crystal & symmetry & method & volume at 300 K [Å³/atom] & density at 300 K [g/cm³] & static bulk modulus [GPa] & bulk modulus at 0 K [GPa] & bulk modulus at 300 K [GPa] & heat capacity at constant pressure at 300 K [J/(mol K)] & expt. \\
\hline
wolframite InTaO$_{4}$ & P2/c & r²SCAN & 12.18 & 8.17 & 190 & 186 & 185 & 114.0 & volume = 11.98 Å³/atom (diffraction), bulk modulus = 179 GPa (wolframite) \\
AgGaTe2 & I-42d & r2SCAN+rVV10 & 30.37 & 5.92 & 49 & 49 & 48 & 97.2 & volume = 29.51 Å³/atom (diffraction), density = 6.05 g/cm³ (chalcopyrite, X-ray), bulk modulus = 41.2 GPa (by x-ray diffraction under pressure, on a powder) \\